Formula & Symmetry & System & Theory & Remark & Result & measured \\
\hline
C impurity in Ga₃₂In₄N₃₆ & - & - & VASP (PBE+U) & - & level above the valence edge 0.7991 eV; log10 of the hole capture coefficient -5.92 cm³/s; DLTS peak temperature 345 K; luminescence energy 1.61 eV & - \\
MgMoTeO₆ & P2₁2₁2 & - & r2SCAN+rVV10 & - & volume 12.9 Å³/atom & volume = 13.12 Å³/atom (296 K, diffraction) \\
LiLaCu₂O₅ & P1̄ & - & HSE06 & - & calculated least direct gap 1.81 eV & - \\
LiYRuRh₃ & P6₃mc & - & r2SCAN & - & largest atomic moment 0.64 μB; magnetisation 0.12 T; size of the spin polarisation at Fermi level 25 %; lead of parallel spins over the best other order 16.6 meV per magnetic atom & - \\
PbTe & P6₃/mmc & temperature: 600, bands: hse06, doping: 20 & r2SCAN's bands fitted to HSE06's (with spin-orbit coupling) & - & band gap of the bands used, in HSE06 with spin-orbit coupling, negative for an overlap -0.06 eV & - \\
MnV2O5 & Cmcm & double counting: following, kelvin: 600 & PBEsol+DMFT at 600 K & - & magnetic ions' share of the states at the poorer edge of the gap by DMFT, taken as 0 if there is no gap or a wide band sets it 82 % & - \\
rutile-type SiO₂ & - & at 8 GPa & B3LYP & - & calculated band gap 8.28 eV & SiO2 (P42/mnm) at ambient pressure: optical gap = 8.75 eV (single crystal, 290 K, optical absorption threshold) \\
Zr₂CSb₂ & P3̄m1 & - & r2SCAN+rVV10 & - & density 6.78 g/cm³; cohesive energy 5.75 eV/atom; states at Fermi level 0.293 per eV per atom & - \\
Li₂ClF & R3̄m & - & HSE06 & - & calculated band gap 6.31 eV & - \\
LiMnSe₂ & P3̄m1 & - & r2SCAN & the magnetic order is undecided & magnetic moment 1.00 μB/atom & - \\
CsNbW₂Se₆ & P6̄2m & - & r2SCAN+rVV10 & - & volume 27.2 Å³/atom & - \\
Ir₃Nb in the L1_2 structure at niobium richness 0.46 & - & - & our DFT code (PBE, five facets) & - & mean surface energy 2.76 J/m²; share of {100} facets 14.4 %; share of the leading facets 58.6 %; spread of the work function 408 meV & - \\
LiLuO2 & I41/amd & compare: structure & PBEsol & - & volume in PBEsol 11.70 Å³ per atom; formation energy in PBEsol -2.987 eV per atom & - \\
Cu₃SiTe₃ & R3̄ & - & r2SCAN & - & formation energy 0.11 eV/atom & - \\
tetragonal SrC₂ & I4/mmm & - & PBE & - & calculated smallest direct gap 2.479 eV & - \\
KAsF₆ & R3̄m & - & PBEsol & - & shear modulus (Hill average) 7.86 GPa; Young's modulus (Hill average) 20.64 GPa; elastic constant C11 30.50 GPa; elastic constant C12 15.92 GPa; elastic constant C13 8.85 GPa & - \\
LiSmS₂ & P3̄m1 & - & vdW-DF-cx & - & formation energy -1.83 eV/atom & - \\
CaSnTeO₆ & P312 & - & r2SCAN & - & volume 13.4 Å³/atom & - \\
ordered Mg₀.₅Zn₀.₅O & P4̄m2 & +1% biaxial strain in the (100) plane & PBE+rVV10L & - & calculated band gap 1.77 eV & Mg0.5Zn0.5O (alloy): band gap = 4.5 eV (film, metastable solid solution) \\
Cs2TlCl3 & P-3m1 & - & r2SCAN+rVV10 & - & density 5.01 g/cm³; energy above competing phases 20 meV/atom; cohesive energy 3.25 eV/atom & - \\
ScAuGe & P6₃mc & at 2.5 GPa & PBE & doubtful & density of states within about 0.2 eV of the Fermi level 0.175 states/eV per atom & - \\
AgReO4 & I41/a & - & HSE06 & - & calculated band gap 3.62 eV & - \\
CsCl-type CsBr & Pm3̄m & - & PBEsol & - & static dielectric constant 8.0 & static permittivity = 6.67 \\
Cs₂Te₃ & Cmc2₁ & start: r²SCAN & GW (G0W0 from r2SCAN) & - & calculated band gap 1.44 eV & - \\